Calculated properties

When MoWSe4 (Cmm2, #35) is calculated with r²SCAN+rVV10, the excess energy of the non-polar reference phase over the polar crystal is 787 meV per atom.
When TaMnCa2O6 (P21/m, #11) is calculated with EV93, the DOS within ~0.4 eV of EF is 0.085 states/eV per atom, the spin polarization ratio near the Fermi energy is 99.99 % and the maximum local spin moment is 3.671 μ_B.
We ran r²SCAN shifted to the HSE06 gap on GaLi3As2 (Ibam, #72) and found that its index of refraction along a at a wavelength of 589 nm is 3.53, its nb(589 nm) is 3.35 and its c-axis refractive index at 589 nm is 4.07.
We ran r²SCAN+rVV10 shifted to the HSE06 gap on BaLi2Cl4 (I-42d, #122) and found that its refractive index extrapolated to infinite wavelength is 1.67, its electronic part of the relative permittivity (εel) is 2.77, its 589 nm refractive index is 1.69, its long-wavelength birefringence is 0.005, its refractive-index anisotropy at 589 nm is 0.006 and its Abbe number is 48.
When AlInCu2Pd2Ti2 (P-4m2, #115) is calculated with DFT-r2SCAN, the shortest Pd–Al bond length is 2.62 Å, the shortest Ti–Pd bond length is 2.62 Å, the shortest Ti–Cu bond length is 2.63 Å and the shortest Cu–In bond length is 2.75 Å.
When Cr2MoV2 (R-3m, #166) is calculated with DFT-r2SCAN, the shortest Cr–Cr distance is 2.47 Å, the shortest V–Cr bond length is 2.54 Å and the shortest V–Mo bond length is 2.58 Å.
When holes in the valence band of Ni4TiZr2Sb4 (I-42m, #121) is calculated with HSE06 + spin-orbit coupling, the Seebeck coefficient at 900 K and a carrier concentration of 1e+18 cm⁻³ is 45 uV/K, the Seebeck coefficient at 900 K and a carrier concentration of 1e+19 cm⁻³ is 390 uV/K, the Seebeck coefficient at 900 K and a carrier concentration of 1e+20 cm⁻³ is 289 uV/K and the Seebeck coefficient at 900 K and a carrier concentration of 1e+21 cm⁻³ is 139 uV/K.
When C15H9NO4S (P-1, #2) is calculated with r²SCAN+rVV10, the formation energy is -0.25 eV atom⁻¹.
When K2NaPuF8 (I4/mmm) is calculated with DFT-r2SCAN, the energy above the ground-state hull is 16 meV per atom, the cohesive energy (E_coh) is 4.39 eV atom⁻¹, the mass per unit volume is 4.44 g/cm3 and the heat of formation with spin-orbit effects included is -3.326 eV atom⁻¹.
When a sheet of HfZrTi2Se8 (+1% uniaxial strain in its plane, at right angles to a shortest lattice vector) is calculated with GW (G₀W₀@r²SCAN), the calculated smallest direct gap is 1.002 eV.
We ran r²SCAN+rVV10 on C11H11ClO3 (P21, #4) and found that its 2p orbital population per C atom (occupied states) is 2.7, its mean energy of the filled carbon 2p states measured from the valence band edge is -5.49 eV, its 1s orbital population per H atom (occupied states) is 0.6, its mean energy of the filled hydrogen 1s states measured from the valence band edge is -6.11 eV, its 2p orbital population per O atom (occupied states) is 4.2 and its mean energy of the filled oxygen 2p states measured from the valence band edge is -5.42 eV.
When Nb2O2IBr3 (P1) (+3% uniaxial strain along [010]) is calculated with DFT (LDA), the calculated electronic band gap is 0.64 eV.
We ran DFT-r2SCAN on the (10-10) surface of NiAs-type MnSb (P63/mmc) and found that its E_vac − EF is 4.64 eV.
When LiCu5F12 (Cmmm) is calculated with DFT-r2SCAN, the saturation magnetisation μ_0M_s is 0.35 T and the degree of spin polarisation at the Fermi energy is -100 %.
When Mg3Zr2Ga3 (Pmmm) is calculated with DFT-r2SCAN, the Re εr at 633 nm wavelength is 6.4 and the optical dielectric constant (imaginary part, 633 nm) is 21.
When Ba2Ag7In (P-4m2) is calculated with DFT-r2SCAN, the Im ε_inter at ħω = 0.5 eV is 58, the Im ε_inter at ħω = 0.75 eV is 46, the Im ε_inter at ħω = 1 eV is 38, the Im ε_inter at ħω = 1.25 eV is 28, the Im ε_inter at ħω = 1.5 eV is 24 and the Im ε_inter at ħω = 2 eV is 12.
When demicheleite-(Cl) (BiSCl) (Pnma, #62) is calculated with DFT-r2SCAN, the formation energy is -0.78 eV atom⁻¹. Experiment gives it a formation enthalpy of -207.5 kJ/mol, or -0.7169 eV/atom (powder, 298 K, decomposition pressure measurements).
We ran DFT-r2SCAN on RhAcSr3O6 (R-3c, #167) and found that its energy above the ground-state hull is 36 meV per atom, its cohesive energy (E_coh) is 5.52 eV atom⁻¹, its mass per unit volume is 6.83 g/cm3 and its heat of formation with spin-orbit effects included is -2.669 eV atom⁻¹.
We ran r²SCAN with HSE06 band edges on a Mn-for-In substitution in corundum-type In2S3 and found that its zero-phonon energy for hole capture at a centre of charge 0 is 0.86 eV.
We ran DFT-r2SCAN on Th2TlH4 (I4/mcm) and found that its 6d orbital population per Th atom (occupied states) is 2.5, its thorium 6d band centre (filled states only, Fermi level at zero) is -3.76 eV, its 5f orbital population per Th atom (occupied states) is 0.6, its thorium 5f band centre (filled states only, Fermi level at zero) is -2.24 eV, its 6s orbital population per Tl atom (occupied states) is 1.2 and its thallium 6s band centre (filled states only, Fermi level at zero) is -6.92 eV.
We ran vdW-DF on BiRhTi (F-43m, #216) (remark: without LO-TO splitting) and found that its highest-frequency Γ mode without LO–TO splitting is 182 cm^-1.
When La2YAl2 (P4/mbm) is calculated with DFT-r2SCAN, the R(450 nm) is 55 %, the R(550 nm) is 51 %, the R(633 nm) is 47 % and the R(650 nm) is 48 %.
We ran MACE-MPA-0 (machine-learned potential) on a Rh-for-Bi substitution in Bi2O2Te (I4/mmm, #139) (sublattice concentration 1/10) and found that its substitutional energy is 1.28 eV.
When W2FeLiO8 (C2/c, #15) is calculated with DFT-HSE06, the calculated electronic band gap is 3.73 eV.
We ran DFT-r2SCAN on AlCu4Mn (Cmmm, #65) and found that its Im ε_inter at ħω = 3 eV is 13 and its Im ε_inter at ħω = 5 eV is 8.0.
When Ta2ZrN (P4/nmm, #129) is calculated with DFT-r2SCAN, the DOS(EF) is 0.62 per eV per atom.
We ran r²SCAN+rVV10 with HSE06 band edges on Mg2Si(110) on a NaI(100) substrate, coincidence cell 3 and found that its valence-band offset (film minus the substrate) is 2.81 eV and its conduction-band offset (film minus the substrate) is -1.12 eV.
We ran r²SCAN+rVV10 shifted to the HSE06 gap on TaURbS6 (P312, #149) and found that its ordinary-ray index of refraction at a wavelength of 589 nm is 3.58 and its c-axis refractive index at 589 nm is 2.62.
We ran DFT-HSE06 on PdPtFeTa (I-4m2, #119) (+2% equibiaxial strain in (001)) and found that its net magnetic moment μ is 0.54 Bohr magnetons per atom.
When CoAcNaO4 (P21/m, #11) is calculated with r²SCAN+U, the calculated electronic band gap is 1.91 eV.
When a film of Co2Al9(101) on WS2(0001) is calculated with r²SCAN+rVV10, the shortest film–substrate distance is 2.16 Å.
We ran r²SCAN and r²SCAN+rVV10 on SnAg2SrSe2S2 (C2, #5) (remark: signs depend on the cell's orientation) and found that its r43^ion is 2.75 pm/V, its r32^ion is 2.31 pm/V, its r12^ion is -1.84 pm/V, its r61^ion is -1.48 pm/V, its r22^ion is 0.27 pm/V and its r41^ion is -0.26 pm/V.